Calculated properties

Q: What does r²SCAN+U give for Fe$_{3}$Mn$_{2}$Li$_{5}$O$_{10}$ in P$\bar{1}$, no. 2?
A: The volume is 9.2 Å³/atom.

When C4H10Cl4HfSe2 (P21) is measured, the volume is 14.99 Å³/atom (120 K, diffraction).
Q: What does r²SCAN+rVV10 give for C$_{4}$H$_{10}$Cl$_{4}$HfSe$_{2}$ in P2$_{1}$, no. 4?
A: The volume is 14.7 Å³/atom.

Experimentally, Pt (Fm-3m) has a volume of 15.09 Å³/atom (diffraction).
Q: What does PBEsol give for hcp Pt?
A: The volume is 15.1 Å³/atom.

Q: What does r²SCAN+rVV10 give for TiCrS$_{4}$ in P2/m, no. 10?
A: The volume is 18.9 Å³/atom.

Experimentally, AgCaAs (P-62m) has a volume of 21.32 Å³/atom (diffraction).
Q: What does r2SCAN give for AgCaAs in P$\bar{6}$m2, no. 187?
A: The volume is 23.0 Å³/atom.

Task: estimate the r²SCAN+rVV10 result for PtSn$_{2}$Hf$_{2}$S$_{10}$ in P$\bar{3}$m1, no. 164.
Answer: volume 21.9 Å³/atom

Q: What does PBEsol give for AlW$_{2}$ in P6$_{3}$/mmc, no. 194?
A: The volume is 15.2 Å³/atom.

Q: What does r2SCAN give for Sc$_{4}$GeS$_{3}$ in R$\bar{3}$m, no. 166?
A: The volume is 18.6 Å³/atom.

Task: estimate the BEEF-vdW result for Zr$_{3}$S$_{3}$Se$_{2}$Te in P3m1, no. 156 (-2.4% (0001) biaxial strain).
Answer: volume 25.8 Å³/atom

Task: estimate the PET-MAD-S 1.6 (machine-learned potential) result for V$_{2}$WTiGe$_{2}$ in P4mm, no. 99.
Answer: volume 14.6 Å³/atom

When VRu (Pm-3m) is measured, the volume is 13.37 Å³/atom (diffraction).
Q: What does r2SCAN give for B2 VRu in Pm-3m?
A: The volume is 13.4 Å³/atom.

In the lab, CaSrSi (Pnma) shows a volume of 30.63 Å³/atom (diffraction).
Q: What does r2SCAN give for CaSrSi in P4/nmm, no. 129?
A: The volume is 31.3 Å³/atom.

Task: estimate the PBEsol result for Ir$_{3}$La$_{4}$Si in Pmm2, no. 25 (at p = 3 GPa).
Answer: volume 23.0 Å³/atom

In the lab, SiS2 (I-42d) shows a volume of 21.34 Å³/atom (diffraction).
Q: What does r²SCAN+rVV10 give for SiS$_{2}$ in Fd$\bar{3}$m, no. 227?
A: The volume is 17.4 Å³/atom.

Q: What does PET-MAD-S 1.6 (machine-learned potential) give for WLaO$_{4}$ in I4$_{1}$/a, no. 88?
A: The volume is 14.3 Å³/atom.

Q: What does r2SCAN give for CaNbF6 in C2?
A: The volume is 15.5 Å³/atom.

Task: estimate the r²SCAN+rVV10 result for Tl3LaPu2Se6 in C2/m.
Answer: volume 30.5 Å³/atom

Task: estimate the r2SCAN result for GaCo$_{2}$Ge$_{2}$ in P$\bar{3}$m1, no. 164.
Answer: volume 13.4 Å³/atom

Q: What does r2SCAN give for MnTi$_{4}$Sb$_{2}$ in I4/mcm, no. 140?
A: The volume is 19.1 Å³/atom.

Q: What does HSE06 give for AgBO$_{2}$ in Cc, no. 9?
A: The volume is 15.7 Å³/atom.

Q: What does r2SCAN give for LiAm2RuO6 in P21/c?
A: The volume is 11.7 Å³/atom.

Q: What does r²SCAN+U give for TlCuOsO5 in C2/c?
A: The volume is 13.7 Å³/atom.

Q: What does r2SCAN give for rhombohedral GdOF?
A: The volume is 13.8 Å³/atom.

Q: What does r2SCAN give for V$_{3}$C$_{2}$ in Cmcm, no. 63?
A: The volume is 9.7 Å³/atom.

Q: What does r²SCAN+rVV10 give for Pu$_{3}$ScRb$_{4}$Se$_{8}$ in R$\bar{3}$m, no. 166?
A: The volume is 30.6 Å³/atom.

Q: What does r2SCAN give for Ba2Pd4ZnSn3 in P-4m2?
A: The volume is 23.8 Å³/atom.

Task: estimate the r2SCAN result for Ni$_{2}$SiAs in Pbca, no. 61.
Answer: volume 13.2 Å³/atom

Q: What does r2SCAN give for AuVTi$_{2}$ in P4$_{2}$/mmc, no. 131?
A: The volume is 15.9 Å³/atom.

Task: estimate the PET-OMat-S (machine-learned potential) result for Ba2NiAl in R3m.
Answer: volume 36.0 Å³/atom

Task: estimate the r2SCAN result for TaFe$_{2}$Ca$_{2}$N$_{5}$ in P$\bar{4}$2$_{1}$m, no. 113.
Answer: volume 15.1 Å³/atom

Measurements on YPt3 (Pm-3m) find a volume of 16.93 Å³/atom (diffraction).
Task: estimate the MS2 result for L12 YPt3 in Pm-3m.
Answer: volume 16.8 Å³/atom

Q: What does PBEsol give for InCd$_{2}$NaS$_{4}$ in I$\bar{4}$2m, no. 121?
A: The volume is 25.6 Å³/atom.